First-principles data

compound	space group	case	measured	functional	remark	result
anti-CdI2-type ditantalum carbide	-	-	resistivity 49 μΩ cm (293 K)	PBEsol+SOC	-	phonon-limited resistivity at 300 K 28.0 μΩ cm
La2Sc2Si2O	#139	-	-	Meep, on r2SCAN	-	contrast of the mask's dense lines 94.1 %; mask's difference in best focus between two pitches 7.7 nm
CsFeI4 (caesium tetraiodoferrate(III))	#68	-	-	r2SCAN+U+rVV10	-	net moment 0.00 μB/atom
Ti3PdIn2	#123	-	-	r2SCAN meta-GGA	-	Neel temperature 319 K; mean field temperature 448 K; magnon bandwidth 426 meV
CrB-type calcium monosilicide	#63	-1% uniaxial strain along [100]	unstrained CaSi (Cmcm): volume 24.22 Å³/atom (diffraction)	DFT (PBEsol)	-	volume 22.9 Å³/atom
Rh3NiAl2	#123	-	-	HSE06 hybrid DFT	-	calculated band gap 0.00 eV
RbLiTlBi	#160	-	-	r2SCAN+rVV10	-	mean Bader charge (Rb) 0.73 e; mean Bader charge (Li) 0.86 e; mean Bader charge (Tl) -0.20 e; mean Bader charge (Bi) -1.39 e
Ca3Zn2Ga4	#12	-	-	r2SCAN meta-GGA	-	absorption of a small sphere in water (400 to 700 nm) 19 μm²/μm³; absorption of a small sphere in water (700 to 1350 nm) 5.2 μm²/μm³
KSb4F13	#87	mobile holes (h⁺)	-	HSE06+SOC	The holes are so heavy that they may hop rather than move in bands, which the calculation assumes	highest power factor over relaxation time (300 K) 7.3 ×10¹⁰ W/(m K² s); highest power factor over relaxation time (600 K) 11 ×10¹⁰ W/(m K² s); highest power factor over relaxation time (900 K) 14 ×10¹⁰ W/(m K² s)
Pu2Ni2Sn	P4/mbm	-	-	r2SCAN meta-GGA	-	largest spin moment within a sphere 4.63 μB; best other order less best altermagnet -33 meV per magnetic atom
KLiMnBr4	P21/m	-	-	r2SCAN+U+rVV10	-	energy above hull 74 meV/atom; density 3.41 g/cm³
L12 VRh3(110)/perovskite YScO3(100) junction	-	-	-	r2SCAN+rVV10	-	shortest distance across 1.81 Å; interface dipole 0.99 eV
Ta4WCr	P4/mmm	-	-	r2SCAN meta-GGA	-	density 16.03 g/cm³; mean distance to the nearest neighbour 2.732 Å; lattice constant a 3.189 Å; lattice constant c 9.775 Å; mean distance from the Cr site to its 8 nearest neighbours 2.700 Å
U2PS	R-3m	-	-	r2SCAN meta-GGA	-	field gradient Vzz (P) 1.12 ×10²¹ V/m²; field gradient's asymmetry (P) 0.00; field gradient Vzz (S) 0.04 ×10²¹ V/m²
Sn2Si4C3Ge3	#6	neutral Ge vacancy (site 2 of 3), 24-atom cell, from the pure elements	-	vdW-DF2	doubtful: it includes the strain energy of another functional's geometry	defect formation energy -1.09 eV
Ba2SiO4 (dibarium silicate)	#11	-1.2% biaxial strain in the (100) plane	-	HSE06 hybrid DFT	doubtful: two programs disagree under PBEsol	hole mass (harmonic mean over directions) 4.586 m_e
ordered In0.125Ga0.875N	#8	N vacancy, site 2a at 0.69 0 0.0, in equilibrium with the phases into which the crystal would decompose	-	r2SCAN with HSE06 band edges	further charges may be stable	formation energy with Fermi level at valence band top (charge +3) -0.12 eV; formation energy with Fermi level at valence band top (charge +2) 0.50 eV; formation energy with Fermi level at valence band top (charge +1) 1.11 eV; formation energy with Fermi level at valence band top (charge 0) 3.78 eV
Y3Pt4Al4	#71	-	-	r2SCAN meta-GGA	-	mean Bader basin volume (Y) 14.8 Å³; mean Bader basin volume (Pt) 33.1 Å³; mean Bader basin volume (Al) 7.9 Å³
CaAgSb	#62	mobile holes (h⁺)	-	HSE06+SOC	-	highest power factor over relaxation time (300 K) 1.9 ×10¹⁰ W/(m K² s); highest power factor over relaxation time (600 K) 6.8 ×10¹⁰ W/(m K² s); highest power factor over relaxation time (900 K) 14 ×10¹⁰ W/(m K² s)
MnGeBr4	C2/m	-	-	r2SCAN+rVV10	-	calculated band gap 2.67 eV
Ti3MoCu2	#123	-	-	DFT (PBEsol)	-	energy of formation -0.10 eV/atom
Mn5Ge	Cmmm	(010) surface, ending in Ge over Mn and, on the other side, ending in 2 Mn over 2 Mn and Mn	-	r2SCAN meta-GGA	-	mean surface energy 1.58 J/m²; mean tensile surface stress averaged over directions -0.2 N/m
YScIn2N4	#25	-	-	PET-OMat-S+D3(BJ) (machine-learned potential)	-	lowest optical phonon at the zone centre (negative if imaginary) 102.9 cm⁻¹
NaFe3(SO4)2(OH)6	#5	-	NaFe3(SO4)2(OH)6 (natrojarosite, R-3m): density 3.18 g/cm³	r2SCAN+U	-	energy above hull 0.0 meV/atom; density 3.14 g/cm³